{"compound": "NbCo3Al2", "space_group": "P4/mmm", "method": "HSE06", "volume [Å³ per atom]": 12.0}
{"compound": "Ti2Pt9Ge", "space_group": "P4/mmm", "method": "r2SCAN", "volume [Å³ per atom]": 15.1}
{"compound": "Heusler TaCo2Al", "system": "(001) biaxial strain, ε = -0.75%", "method": "HSE06", "volume [Å³ per atom]": 13.0}
{"compound": "VSn2", "space_group": "P6_222", "method": "r2SCAN", "volume [Å³ per atom]": 20.7, "measured": "VSn2 (Fddd): volume 20.24 Å³/atom (diffraction)"}
{"compound": "NiAsSe", "space_group": "Pmn2_1", "method": "LDA", "volume [Å³ per atom]": 16.3, "measured": "NiAsSe (P213): volume 16.66 Å³/atom (diffraction)"}
{"compound": "La4Ru2Ag", "space_group": "Cc", "method": "r2SCAN", "volume [Å³ per atom]": 27.5}
{"compound": "BaAgGaSn2", "space_group": "I-4m2", "method": "r2SCAN", "volume [Å³ per atom]": 27.3}
{"compound": "MgIn2SeSTe2", "space_group": "P1", "method": "LDA", "volume [Å³ per atom]": 29.7}
{"compound": "GaAs3Sb4Se4Te8", "space_group": "Pm", "method": "vdW-DF2", "volume [Å³ per atom]": 33.2}
{"compound": "ordered Al0.5Ga0.5P", "space_group": "P-4m2", "system": "superlattice, 4/4 stacking", "method": "LDA", "volume [Å³ per atom]": 20.1}
{"compound": "Zn6STe5", "space_group": "P3m1", "system": "(10-10) biaxial strain, ε = +3%", "method": "Stillinger-Weber (force field)", "volume [Å³ per atom]": 27.7}
{"compound": "WGaAl4", "space_group": "P6322", "method": "r2SCAN", "volume [Å³ per atom]": 15.1}